First-principles data

Compound & Space group & Case & Theory & Result & experimental value \\
\hline
orthorhombic BaSrCdAs$_{2}$ & Cmc2$_{1}$ & - & DFT-PBEsol & lowest q = 0 optical phonon frequency ν$_{opt}$ (minus sign if imaginary) 61.38 1/cm & - \\
trigonal Ta$_{5}$Mo & P$\bar{3}$m1 & - & DFT-r2SCAN & lowest q = 0 optical phonon frequency ν$_{opt}$ (minus sign if imaginary) 106.0 1/cm & - \\
hexagonal silver monochloride & P6$_{3}$mc & - & WC & lowest q = 0 optical phonon frequency ν$_{opt}$ (minus sign if imaginary) 13.48 1/cm & - \\
orthorhombic TiGaSi & Cmcm & +1.6% [010] uniaxial strain & CHGNet 0.3.0 (machine-learned potential) & lowest q = 0 optical phonon frequency ν$_{opt}$ (minus sign if imaginary) 57.14 1/cm & - \\
orthorhombic RbAgO$_{2}$ & Pmmm & in the unit cell of KAgO$_{2}$ & vdW-DF-C09 & lowest q = 0 optical phonon frequency ν$_{opt}$ (minus sign if imaginary) 105.3 1/cm & - \\
monoclinic ZnInCd$_{3}$ & Cm & in the unit cell of ZnInGa$_{3}$ & DFT-r2SCAN & lowest q = 0 optical phonon frequency ν$_{opt}$ (minus sign if imaginary) 40.65 1/cm & - \\
rhombohedral Sb$_{2}$S$_{2}$Se & R$\bar{3}$m & under 1 GPa pressure & rev-vdW-DF2 & lowest q = 0 optical phonon frequency ν$_{opt}$ (minus sign if imaginary) 58.79 1/cm & - \\
tetragonal cadmium carbodiimide & I$\bar{4}$2d & ε$_{biax}$ = +1.5% in the (100) plane, all other strains zero & PET-OMAD-S+D3(BJ) (machine-learned potential) & lowest q = 0 optical phonon frequency ν$_{opt}$ (minus sign if imaginary) 29.53 1/cm & - \\
trigonal V$_{2}$SiMoC$_{4}$ & P3m1 & - & DFT-r2SCAN & lowest q = 0 optical phonon frequency ν$_{opt}$ (minus sign if imaginary) 89.16 1/cm & - \\
tetragonal HfAuCu & P4/nmm & - & DFT-HSE06 & lowest q = 0 optical phonon frequency ν$_{opt}$ (minus sign if imaginary) 75.96 1/cm & - \\
monoclinic InGaPoSe$_{2}$ & Cc & - & DFT-PBEsol & lowest q = 0 optical phonon frequency ν$_{opt}$ (minus sign if imaginary) 29.44 1/cm & - \\
CuMg3Zn2 & Amm2 & on the lattice of AgMg3Zn2 & PET-OMat-S (machine-learned potential) & lowest q = 0 optical phonon frequency ν$_{opt}$ (minus sign if imaginary) 66.12 1/cm & - \\
orthorhombic PtMn$_{3}$B$_{2}$ & Fmm2 & - & MACE-MPA-0 (machine-learned potential) & lowest q = 0 optical phonon frequency ν$_{opt}$ (minus sign if imaginary) -167.5 1/cm & - \\
anti-CdI2-type dititanium monoxide & - & -1% [1$\bar{1}$00] uniaxial strain & DFT-PBEsol & lowest q = 0 optical phonon frequency ν$_{opt}$ (minus sign if imaginary) 162.6 1/cm & - \\
orthorhombic SrCaCdAsSb & Cmc2$_{1}$ & -1% [100] uniaxial strain & DFT-r2SCAN & lowest q = 0 optical phonon frequency ν$_{opt}$ (minus sign if imaginary) 51.52 1/cm & - \\
tetragonal BaMgIn$_{3}$ & I$\bar{4}$m2 & -1% biaxial strain parallel to (001) & DFT-HSE06 & lowest q = 0 optical phonon frequency ν$_{opt}$ (minus sign if imaginary) 52.01 1/cm & - \\
hexagonal TiIrAs & P$\bar{6}$2m & - & DFT-PBEsol & lowest q = 0 optical phonon frequency ν$_{opt}$ (minus sign if imaginary) 55.76 1/cm & - \\
rhombohedral MgZn$_{3}$Se$_{4}$ & R3m & in the unit cell of CdZn$_{3}$Se$_{4}$ & DFT-r2SCAN & lowest q = 0 optical phonon frequency ν$_{opt}$ (minus sign if imaginary) 41.39 1/cm & - \\
cubic Al$_{3}$InSe$_{4}$ & Pm$\bar{3}$m & - & PET-MAD-S 1.6 (machine-learned potential) & lowest q = 0 optical phonon frequency ν$_{opt}$ (minus sign if imaginary) 53.41 1/cm & - \\
VMoP2 & Imm2 & - & PET-MAD-S 1.6 (machine-learned potential) & lowest q = 0 optical phonon frequency ν$_{opt}$ (minus sign if imaginary) 188.0 1/cm & - \\
rhombohedral FrCs$_{2}$Ag$_{3}$Sb$_{2}$ & R$\bar{3}$m & - & DFT-r2SCAN & lowest q = 0 optical phonon frequency ν$_{opt}$ (minus sign if imaginary) 24.95 1/cm & - \\
Cu5Al & F-43m & - & DFT-HSE06 & lowest q = 0 optical phonon frequency ν$_{opt}$ (minus sign if imaginary) -36.15 1/cm & - \\
trigonal KAg$_{3}$Se$_{2}$ & P$\bar{3}$m1 & - & DFT-PBEsol & lowest q = 0 optical phonon frequency ν$_{opt}$ (minus sign if imaginary) 43.60 1/cm; mean high-frequency relative permittivity 6.042; mean κ$_{lat}$ (T = 300 K) 0.555 W/mK; in-plane (⊥ c) lattice thermal conductivity at 300 K 0.723 W/mK; lattice thermal conductivity in the c direction at 300 K 0.220 W/mK; average lattice thermal conductivity of the isotopically pure crystal at 300 K 0.557 W/mK & KAg3Se2 (C2/m): thermal conductivity 0.4 W/(m K) (295 K, approximate value from the abstract) \\
CdSrO2 & #152 & using the SrZnO2 cell parameters & DFT-r2SCAN & lowest q = 0 optical phonon frequency ν$_{opt}$ (minus sign if imaginary) -80.79 1/cm; mean high-frequency relative permittivity 4.155; directionally averaged long-wavelength refractive index 2.038; birefringence (n$_{e}$ − n$_{o}$) -0.009 & - \\
BaThF6 & Fm-3m & - & r2SCAN+D3(BJ) & lowest q = 0 optical phonon frequency ν$_{opt}$ (minus sign if imaginary) 19.09 1/cm; mean high-frequency relative permittivity 1.793; directionally averaged long-wavelength refractive index 1.339; birefringence (n$_{e}$ − n$_{o}$) 0.000 & - \\
trigonal zinc monoselenide & P3m1 & - & DFT-r2SCAN & lowest q = 0 optical phonon frequency ν$_{opt}$ (minus sign if imaginary) 21.60 1/cm & - \\
trigonal ZnNbF$_{6}$ & P312 & under 15 GPa pressure & DFT-r2SCAN & lowest q = 0 optical phonon frequency ν$_{opt}$ (minus sign if imaginary) 99.03 1/cm & - \\
monoclinic In$_{2}$BiSbSe$_{4}$ & P2/m & -0.8% biaxial strain parallel to (001) & DFT-r2SCAN & lowest q = 0 optical phonon frequency ν$_{opt}$ (minus sign if imaginary) -42.81 1/cm & - \\
Cu2CdGeS4 & I-42m & - & DFT-r2SCAN & lowest q = 0 optical phonon frequency ν$_{opt}$ (minus sign if imaginary) 60.70 1/cm; mean κ$_{lat}$ (T = 300 K) 5.257 W/mK; in-plane (⊥ c) lattice thermal conductivity at 300 K 5.578 W/mK; lattice thermal conductivity in the c direction at 300 K 4.615 W/mK; average lattice thermal conductivity of the isotopically pure crystal at 300 K 5.344 W/mK & - \\
rock salt cadmium monoxide & - & -0.8% biaxial strain parallel to (001) & DFT-r2SCAN & lowest q = 0 optical phonon frequency ν$_{opt}$ (minus sign if imaginary) 239.2 1/cm & - \\
orthorhombic CrMn$_{2}$AlB$_{4}$ & Pmmm & - & DFT-HSE06 & lowest q = 0 optical phonon frequency ν$_{opt}$ (minus sign if imaginary) 164.6 1/cm & - \\
cubic Rb$_{3}$SO$_{4}$F & P$\bar{4}$3m & - & SevenNet-l3i5 (machine-learned potential) & lowest q = 0 optical phonon frequency ν$_{opt}$ (minus sign if imaginary) 31.71 1/cm & - \\